First-principles data

With r2SCAN meta-GGA, we obtain for Ge5F12 (P2_1/c, monoclinic) an electron mass within layers of 1.8 m_e, an electron density of states mass of 5.1 m_e, an effective density of conduction states at 300 K of 2.9e+20 per cm³, a distance to the next conduction band of 0.00 eV, a hole mass of 4.7 m_e and a hole mass within layers of 6.8 m_e.

Calculations on VO2 (P1, triclinic) with r2SCAN+U and HSE06 (remark: signs depend on the cell's orientation) yield a piezoelectric strain coefficient (d31) of -0.7 pC/N, a piezoelectric strain coefficient (d32) of 0.5 pC/N, a piezoelectric strain coefficient (d33) of -0.2 pC/N, a piezoelectric strain coefficient (d34) of 3.7 pC/N, a piezoelectric strain coefficient (d35) of -6.1 pC/N and a piezoelectric strain coefficient (d36) of 6.3 pC/N.

Calculations on orthorhombic BiF3 (100) on cubic PbS (111) with r2SCAN+rVV10 with HSE06 band edges yield a valence offset (film less substrate) of -3.48 eV.

Calculations on rhombohedral graphite (C) (R-3m) with r2SCAN+rVV10 yield a mean linear thermal expansion at 300 K of 7.4 ppm/K, a fully quasi harmonic thermal expansion at 300 K of 8.6 ppm/K, a mean Gruneisen parameter at 300 K of 0.51, a thermal pressure at 300 K of 0.81 MPa/K, a zero point swelling of 0.98 % of volume and a volume at 300 K of 8.87 Å³/atom. Experiment gives it a volume of 8.74 Å³/atom (diffraction). Experiment gives C (diamond, Fd-3m) a Grüneisen parameter of 1.1 (293 K, from expansion). Experiment gives C (phase not stated) a linear thermal expansion coefficient of 1 10⁻⁶/K.